Simulation summary

Ca2Pd3CuAl4 [P-4m2]; r2SCAN; states at the Fermi level per eV per atom of its element (Ca 3d) 0.44; states at the Fermi level per eV per atom of its element (Pd 4d) 0.20; states at the Fermi level per eV per atom of its element (Cu 3d) 0.098; states at the Fermi level per eV per atom of its element (Al 3p) 0.57
ZnIn2Se2S2 [C2, no. 5]; r2SCAN; powder d 23.9 pm/V; largest d with pump and harmonic polarised alike 35.9 pm/V; Miller ratio 0.166 pm/V
TiPtSn [P63/mmc]; PET-MAD-S 1.6 (machine-learned potential); volume 17.4 Å³/atom; vs experiment: TiPtSn (F-43m): volume = 19.48 Å³/atom (diffraction)
Cu2MoO4 [Fd-3m, no. 227]; r2SCAN (remark: has imaginary modes); most imaginary phonon frequency -28 cm-1; highest phonon frequency 764 cm-1; highest longitudinal phonon frequency at gamma 748 cm-1
Ag5Zn6Ga [Immm]; r2SCAN; permittivity at 633 nm (ε1) -20; permittivity at 633 nm (ε2) 20
Tl2HgPu3O12 [C2/m, no. 12]; r2SCAN; cohesive energy 4.63 eV/atom; density 8.34 g/cm³; formation energy with spin-orbit coupling -1.993 eV/atom
Pd5Ge [C2/m, no. 12]; PET-OMat-S (machine-learned potential); lowest optical phonon at the zone centre (negative if imaginary) 67.77 cm⁻¹
AlB7P6As2 [P3m1, no. 156]; PBEsol; energy of formation -0.23 eV/atom
M'-TbTaO4, T = 600 K; r2SCAN; frequency below which heat is carried (50%) 68 cm-1; frequency below which heat is carried (90%) 371 cm-1
HoSnGe [Cmcm, no. 63]; r2SCAN; wavelength (dip in reflectance) 460 nm; reflectance (dip in reflectance) 48 %
Ho2Au2In [P4/mbm, no. 127]; r2SCAN; colour CIELAB (L*) 78; colour CIELAB (a*) 12; colour CIELAB (C*) 13
AlTaO3(112) surface [Cm, no. 8]; r2SCAN (remark: may be polar); surface energy 1.82 J/m2
Zr3Mn8Al [P3m1, no. 156]; r2SCAN; field gradient Vzz (Al) -0.96 ×10²¹ V/m²; field gradient's asymmetry (Al) 0.92; quadrupole coupling size (Al) 3.40 MHz; highest NQR line (Al) 0.912 MHz
Ni2AgRu4 [Imm2]; PBEsol; density of states within about 0.2 eV of the Fermi level 0.983 states/eV per atom
M-YTaO4 [C2/c, no. 15], point defect Ta_i, at the allowed chemical potentials that minimize its formation energy; r2SCAN with HSE06 band edges (remark: further charges may be stable); formation energy with Fermi level at valence band top (charge -1) 9.72 eV
Y2GeSe4 [Fd-3m, no. 227], T = 300 K; r2SCAN+rVV10; lattice thermal conductivity 1.9 W/(m K); isotopically pure lattice thermal conductivity 1.9 W/(m K); lattice thermal conductivity in 100 nm grains 1.5 W/(m K); lattice thermal diffusivity 1.4 mm²/s; isochoric heat capacity 1.39 MJ/(m³ K); heat capacity weighted anharmonic linewidth percent of frequency 2.2
Au2O3 [Fdd2, no. 43], point defect N_O, 16b (0.02, 0.33, 0.13); r2SCAN with HSE06 band edges; transition level above valence band (0/-1) 1.94 eV; transition level below conduction band (0/-1) 0.58 eV
β-Nb2C [P-31m]; r2SCAN; net moment 0.00 μB/atom
ZnGaNO [Pca21]; r2SCAN; onset of strong absorption (10 per μm) 3.510 eV; refractive index at 193 nm 2.421; extinction coefficient at 193 nm 0.784
BaCuZn2 [Cmcm], +3% biaxial strain in the (100) plane; PET-OMat-S (machine-learned potential); energy relative to the unstrained cell 7.576 meV/atom; mean in-plane stress, positive in tension 1.748 GPa
NaBaP3O9 [P212121, no. 19]; MS2; lattice constant a 5.776 Å; lattice constant b 11.087 Å; lattice constant c 12.317 Å; vs experiment: a = 5.785, b = 11.055, c = 12.278 Å (diffraction, on the paper's own axes)
BaCu(SeO4)2 [P-1, no. 2]; r2SCAN; distance to the next valence band of its spin 0.57 eV
CaIrAg [Imma]; vdW-DF-cx; density of states within about 0.2 eV of the Fermi level 0.807 states/eV per atom
Ta2FeCoIr2Zn2 [P-4m2, no. 115]; r2SCAN; states at the Fermi level 0.41 per eV per atom
KRhHF6 [P1, no. 1]; r2SCAN; other spins edge below the valence band top 0.29 eV; other spins edge above the conduction band bottom 1.73 eV
SrMnBr4 [Cccm, no. 66]; r2SCAN+U+rVV10; largest spin moment within a sphere 4.58 μB
MgAl2O4 [Cm, no. 8]; r2SCAN; nearest neighbours (Al–O) 1.79 Å; nearest neighbours (Mg–O) 1.91 Å
ScMgZrIr [F-43m, no. 216]; r2SCAN; plasma frequency 0.94 eV; rms Fermi velocity 2.17 ×10⁵ m/s; resistivity times mean free path 131 ×10⁻¹⁶ Ω m²
Ba3YZr2O9 [P-3m1, no. 164]; r2SCAN; electrons per atom (filled shells, O 2p) 5.0; band centre from the Fermi level (filled shells, O 2p) -1.45 eV
La2CoPd3As4 [P-4m2, no. 115]; r2SCAN; electrons per atom (filled shells, La 5d) 2.1; band centre from the Fermi level (filled shells, La 5d) -2.83 eV; electrons per atom (filled shells, La 4f) 0.2; band centre from the Fermi level (filled shells, La 4f) -1.89 eV; electrons per atom (filled shells, Co 3d) 7.7; band centre from the Fermi level (filled shells, Co 3d) -2.30 eV
HfTiO4 [I-4m2], Hf vacancy, in the growth that favours it most; r2SCAN with HSE06 band edges (remark: further charges may be stable; By its imaginary polar vibration the perfect crystal would distort at 0 K, and these numbers are for the undistorted form); formation energy with Fermi level in mid gap 3.96 eV
Rb2BaIrO5 [Immm]; r2SCAN; net moment 0.00 μB/atom